First-principles data

When tetragonal NbSiC₂ in P4̄m2, #115 is calculated with PBEsol, the volume is 12.2 Å³/atom.
We ran PBEsol on rhombohedral KScO₂ in R3̄m, #166 and found that its volume is 13.5 Å³/atom.
Measurements on unstrained SiO2 (P3221) find a volume of 12.56 Å³/atom (diffraction). When beta-cristobalite silicon(IV) oxide in I4̄2d, #122 (-3% biaxial strain in the (001) plane) is calculated with PBEsol, the volume is 14.4 Å³/atom.
Measurements on GaCl3 (C2/m) find a volume of 29.31 Å³/atom (diffraction). When monoclinic GaCl₃ (gallium chloride) in C2/m, #12 is calculated with rev-vdW-DF2, the volume is 29.1 Å³/atom.
When AgAl (R-3m) is measured, the volume is 17.18 Å³/atom (diffraction). When AgAl in P213 is calculated with PBEsol, the volume is 16.4 Å³/atom.
We ran LDA on Ba4SO3 in Pm-3m and found that its volume is 23.5 Å³/atom.
Experimentally, CdTiO3 (R-3) has a volume of 11.85 Å³/atom (diffraction). When ilmenite-type cadmium metatitanate is calculated with PBEsol, the volume is 11.8 Å³/atom.
When Pa3Os2RhP3 in I41md is calculated with r2SCAN, the volume is 18.6 Å³/atom.
We ran PBEsol on Ca3MgCd4Zn2 in P4/mbm and found that its volume is 22.7 Å³/atom.
We ran PBE on orthorhombic Mg₂TeS in Pna2₁, #33 and found that its volume is 28.2 Å³/atom.
In the lab, NiAl (Pm-3m) shows a volume of 11.96 Å³/atom (diffraction). When rhombohedral NiAl (nickel monoaluminide) in R3̄m, #166 is calculated with PET-OMat-S (machine-learned potential), the volume is 12.6 Å³/atom.
Measurements on HBO2 (P21/c) find a volume of 8.88 Å³/atom (diffraction). When HBO2 in R3 is calculated with PBEsol, the volume is 7.2 Å³/atom.